{"compound": "La₂Rh₄AuSn₃", "space_group": "P4̄m2, no. 115", "method": "r²SCAN", "plasma frequency [eV]": 3.41, "rms Fermi velocity [×10⁵ m/s]": 4.37, "resistivity times mean free path [×10⁻¹⁶ Ω m²]": 19.5, "lowest plasma frequency [eV]": 2.31, "highest plasma frequency [eV]": 3.84, "resistivity times mean free path along best axis [×10⁻¹⁶ Ω m²]": 15.5}
{"compound": "MgFePd₆", "space_group": "Cmcm, no. 63", "method": "r²SCAN", "theoretical band gap [eV]": 0.0}
{"compound": "C4A3", "space_group": "I4̄3m, no. 217", "method": "r²SCAN", "largest Pockels coefficient [pm/V]": 0.89, "largest n3r [pm/V]": 3.74, "largest n3r over the permittivity along the field [pm/V]": 0.59, "refractive index": 1.612}
{"compound": "(110) TiPdAu surface", "space_group": "I4mm, no. 107", "system": "film thickness 9.4 Å", "method": "HSE", "remark": "doubtful: it includes the strain energy of another functional's geometry", "surface energy [J/m2]": 1.6}
{"compound": "Ba₂YScS₅", "space_group": "Cmc2₁, no. 36", "system": "600 K", "method": "r2SCAN+rVV10", "frequency below which heat is carried in 100 nm grains (50%) [cm-1]": 50, "frequency below which heat is carried in 100 nm grains (90%) [cm-1]": 266}
{"compound": "MoP₂O₈", "space_group": "P2₁2₁2, no. 18", "method": "r2SCAN+rVV10", "layer thickness between outermost nuclei [Å]": 6.47, "layer spacing in the crystal [Å]": 7.62, "shortest contact between layers [Å]": 2.92}
{"compound": "LiLaMg2Ge2", "space_group": "P-3m1", "method": "r²SCAN", "highest NQR line (Ge) [MHz]": 1.56}
{"compound": "YZr₃", "space_group": "Pmmn, no. 59", "method": "r²SCAN", "states at the Fermi level [per eV per atom]": 0.74}
{"compound": "NaSr₂NpO₆", "space_group": "P2₁/c, no. 14", "method": "r²SCAN", "mean Bader charge (Na) [e]": 0.88, "mean Bader charge (Sr) [e]": 1.64, "mean Bader charge (Np) [e]": 2.86, "mean Bader charge (O) [e]": -1.17}
{"compound": "Rb₈O₃F₂", "space_group": "C2/m, no. 12", "method": "r2SCAN+rVV10", "theoretical band gap [eV]": 1.0}
{"compound": "ScGeF₇", "space_group": "P2₁/m, no. 11", "system": "hole-type charge carriers", "method": "r2SCAN+SOC", "remark": "The holes are so heavy that they may hop rather than move in bands, which the calculation assumes", "Seebeck coefficient at 600 K (doping 1e+18 per cm³) [μV/K]": 793, "Seebeck coefficient at 600 K (doping 1e+19 per cm³) [μV/K]": 595, "Seebeck coefficient at 600 K (doping 1e+20 per cm³) [μV/K]": 397, "Seebeck coefficient at 600 K (doping 1e+21 per cm³) [μV/K]": 207}
{"compound": "Ni₂AuZn₄", "space_group": "I4/mmm, no. 139", "method": "r²SCAN", "field gradient Vzz (Ni) [×10²¹ V/m²]": -2.31, "field gradient's asymmetry (Ni)": 0.24, "quadrupole coupling size (Ni) [MHz]": 9.05, "highest NQR line (Ni) [MHz]": 4.57, "field gradient Vzz (Zn) [×10²¹ V/m²]": 6.59, "field gradient's asymmetry (Zn)": 0.17}
{"compound": "Pd₂Bi", "space_group": "Cmc2₁, no. 36", "method": "r²SCAN", "colour CIELAB (L*)": 81, "colour CIELAB (a*)": 1, "colour CIELAB (b*)": 5, "colour CIELAB (C*)": 5}
{"compound": "Ti₄CoRh₃", "space_group": "P4/mmm, no. 123", "method": "r2SCAN+SOC", "orbital moments (spins along c, Co) [μB]": 0.042, "orbital moments (spins along a, Co) [μB]": 0.041}
{"compound": "Hf4ZnC2Sb", "space_group": "P-6m2", "method": "r²SCAN", "field gradient Vzz (Sb) [×10²¹ V/m²]": -21.9, "field gradient's asymmetry (Sb)": 0.00, "quadrupole coupling size (Sb) [MHz]": 288, "highest NQR line (Sb) [MHz]": 86.4}
{"compound": "LiCa₄B₃N₆", "space_group": "Im3̄m, no. 229", "method": "GGA-PBEsol", "lattice constant a [Å]": 7.045, "expt.": "a = 7.115 Å (diffraction)"}